Computed values

| Crystal | Symmetry | Case | lab value | Functional | Volume [Å3/atom] |
|---|---|---|---|---|---|
| Sn<sub>4</sub>Pb<sub>2</sub>STe<sub>5</sub> | No. 156 | +3% [11-20] uniaxial strain | - | PBEsol | 31 |
| Sc<sub>3</sub>RuCoAl<sub>3</sub>Ga | No. 6 | Pm-type order, 33% pairs of dissimilar atoms | - | r²SCAN | 17 |
| NaRuF5 (sodium ruthenium fluoride) | C2/c | - | - | r²SCAN | 15 |
| In2Al2As3Sb | R3m | +3% uniaxial strain along [1-100] | - | rev-vdW-DF2 | 28 |
| sarcopside-type Fe<sub>3</sub>(PO<sub>4</sub>)<sub>2</sub> | - | - | volume 11.52 Å³/atom (60 K, diffraction) | r²SCAN+U | 12 |
| CuHg(SeO<sub>3</sub>)<sub>2</sub> | No. 14 | - | volume 14.51 Å³/atom (293 K, diffraction) | PBEsol | 15 |
| C<sub>4</sub>H<sub>10</sub>N<sub>2</sub>S<sub>4</sub> | No. 14 | 2 GPa | - | vdW-DF-cx | 11 |
| GaAl5P5As | Cm | - | - | PET-OMat-S (machine-learned potential) | 21 |